tetragonal CuMnSb (I$\bar{4}$m2, No. 119), $\mathrm{Ge_{Sb}}$ defect, 1/8 substitution by DFT (r2SCAN) => density of states within about 0.4 eV of the Fermi energy 0.214 states/eV per atom, M$_{tot}$ per cell 0.026 μ_B, maximum site-projected spin moment 4.107 μ_B
tetragonal TiWRuIr (P4mm, No. 99) by DFT (r2SCAN) => average volume per atom 15 A^3/atom
NV⁻ in 3C-SiC with cap Ge+Ge and back C at (−2, −2, +0.5)% strain by r2SCAN with broken-symmetry determinants => E$_{singlet}$ − E$_{triplet}$ 0.12 eV
hexagonal Sr$_{6}$Sn$_{2}$Ge (P$\bar{6}$2m, No. 189) by DFT (r2SCAN) => average volume per atom 37 A^3/atom
LiMn2O2(AsO4) (P-1) by r2SCAN+U => theoretical band gap 1.6 eV
monoclinic BiCdO$_{2}$I (P2$_{1}$/m, No. 11) by r2SCAN+rVV10 => volumetric mass density 7.30 g/cm^3, E$_{coh}$ 3.40 eV/atom
NaCoZr2F11 (C2/m) by r2SCAN+U (remark: the magnetic order is undecided) => maximum magnetic moment on an individual atom 2.66 μ_B, magnetization 0.16 T, energy gain of the FM state over the most stable alternative spin configuration 0.0 meV per magnetic atom
trigonal CaMg$_{2}$As$_{2}$ (P$\bar{3}$m1, No. 164), under 1 GPa pressure by PET-OMat-S (machine-learned potential) => average volume per atom 23 A^3/atom; vs lab value: CaMg2As2 (P-3m1) at ambient pressure: volume = 23.26 Å³/atom (diffraction)